r²SCAN+rVV10 predicts that La₂GeSb₄ (space group P-4m2, tetragonal) has a mean atomic volume of 30.1 Å^3/atom.
r²SCAN+rVV10 gives LuKCs₂I₆ (space group Fm-3m, cubic) a mean atomic volume of 47.8 Å^3/atom.
DFT (r2SCAN) gives GaLuO₃ (space group Pm-3m, cubic) a mean atomic volume of 10.8 Å^3/atom.
CHGNet 0.3.0 (machine-learned potential) gives M-Nb₂O₅ ([110] axis strained uniaxially by +2%) a mean atomic volume of 15.0 Å^3/atom. Measurements on unstrained Nb2O5 (I4/mmm) find a volume of 14.29 Å³/atom (diffraction).
EAM (force field) gives Co (space group R-3m, rhombohedral) a mean atomic volume of 11.1 Å^3/atom. Experimentally, Co (Fm-3m) has a volume of 11.13 Å³/atom (291 K, diffraction).
r²SCAN+rVV10 predicts that ClO₃F (space group R3m, rhombohedral) has a mean atomic volume of 15.7 Å^3/atom.
DFT-LDA predicts that Tl₂Lu₂SSe₃ (space group P3m1, trigonal) has a mean atomic volume of 25.0 Å^3/atom.
r²SCAN+rVV10 gives Mo₃SbSe₅ (space group Cm, monoclinic) a mean atomic volume of 20.9 Å^3/atom.
PET-OMat-S (machine-learned potential) gives Na₃KSe₂ (space group P-4m2, tetragonal) a mean atomic volume of 29.9 Å^3/atom.
DFT-LDA gives Rb4Ta3NbO12 (space group Im-3m) a mean atomic volume of 12.9 Å^3/atom.
DFT (r2SCAN) predicts that Sc3Pd12Sn (space group P4/mmm) has a mean atomic volume of 15.8 Å^3/atom.
DFT (r2SCAN) predicts that AuNd₄LiO₈ (space group Cmmm, orthorhombic) has a mean atomic volume of 14.0 Å^3/atom.
DFT-LDA gives BiInSe3 (space group P21/m) a mean atomic volume of 27.1 Å^3/atom.
DFT (r2SCAN) gives Co₅Mn₂GeB₂ (space group P4/mbm, tetragonal) a mean atomic volume of 10.2 Å^3/atom.
hybrid DFT (HSE06) predicts that SnAuZr₆ (space group Pm-3, cubic) has a mean atomic volume of 21.5 Å^3/atom.
DFT (r2SCAN) predicts that NiCo₅Sc₂B₂ (space group P4/mbm, tetragonal) has a mean atomic volume of 10.9 Å^3/atom.